DFT results

* monoclinic Sr2Sb2O2S3 (C2/m, no. 12): r²SCAN stiffness coefficient c44 15.6 GPa, stiffness coefficient c55 35.0 GPa, stiffness coefficient c66 16.4 GPa, stiffness coefficient c15 7.6 GPa, stiffness coefficient c25 9.5 GPa, stiffness coefficient c35 10.9 GPa
* cubic InIr4Y (F-43m, no. 216): r²SCAN enthalpy of formation -0.44 eV/atom
* trigonal SnGaInF6 (P3m1, no. 156), electrons as charge carriers: HSE06 + SOC thermoelectric power at 600 K and a carrier density of 1e+18 cm⁻³ -565 μV/K, thermoelectric power at 600 K and a carrier density of 1e+19 cm⁻³ -369 μV/K, thermoelectric power at 600 K and a carrier density of 1e+20 cm⁻³ -193 μV/K, thermoelectric power at 600 K and a carrier density of 1e+21 cm⁻³ -82 μV/K
* tetragonal Mg4TeSe2S (P-4m2, no. 115), N substituting for Se, in the growth that favours it most: r²SCAN+rVV10 with HSE06 band edges (remark: further charges may be stable) formation energy for E_F in the middle of the band gap 1.17 eV
* orthorhombic ReCsO4 (Pbcn, no. 60): r²SCAN+rVV10 net spin moment 0.00 μ_B/atom
* tetragonal MoB: PBEsol K_0 330 GPa; vs experiment: bulk modulus 311 GPa (powder, angle-dispersive X-ray diffraction in a diamond anvil cell)
* orthorhombic Ga4AuRh (Imma, no. 74): r²SCAN reflectance at 450 nm 49 %, reflectance at 550 nm 56 %, reflectance at 633 nm 71 %, reflectance at 650 nm 73 %
* rhombohedral SnPbLa2O6 (R-3, no. 148): TM harmonic average of the effective mass of holes over crystal directions 1.761 m₀
* hexagonal Au2ScInSi2 (P-6m2, no. 187): SCAN density of states N(E) averaged over approximately E_F ± 0.2 eV 0.319 states/eV per atom
* VMn3Ir12 (P4/mmm): r²SCAN N_3d(E_F) of V in states/(eV·V atom) 0.68, N_3d(E_F) of Mn in states/(eV·Mn atom) 0.55, N_5d(E_F) of Ir in states/(eV·Ir atom) 0.82
* cubic Al20Cr2Y (Fd-3m, no. 227): r²SCAN 4d-projected electron count per Y site in the occupied bands 2.5, occupied Y 4d band center relative to the Fermi level -3.00 eV, 3d-projected electron count per Cr site in the occupied bands 5.6, occupied Cr 3d band center relative to the Fermi level -2.26 eV, 3p-projected electron count per Al site in the occupied bands 2.1, occupied Al 3p band center relative to the Fermi level -4.43 eV
* rhombohedral Al2AgY (R-3m, no. 166): r²SCAN DOS(E_F) 0.51 per eV per atom
* monoclinic Sc4Y2Si6O21 (C2, no. 5): r²SCAN K_0 161 GPa
* rock-salt CdS, +4.5% uniaxial strain along [001], other dimensions held: r²SCAN lowest zone-centre optic mode frequency (negative when imaginary) -30.60 1/cm
* rhombohedral BeRb4As2 (R-3m, no. 166): r²SCAN+rVV10 shifted to the HSE06 gap long-wavelength index of refraction 2.18, clamped-ion dielectric permittivity ε(∞) 4.74, real part of the complex refractive index at 589 nm 2.52, birefringence Δn at long wavelengths 0.269, birefringence Δn at 589 nm 0.459, threshold energy for direct absorption of 1 per micrometer 2.33 eV
* orthorhombic ErSi2 (Cmcm, no. 63): r²SCAN average volume of erbium atoms by Bader partitioning 15.5 Å3, average volume of silicon atoms by Bader partitioning 21.5 Å3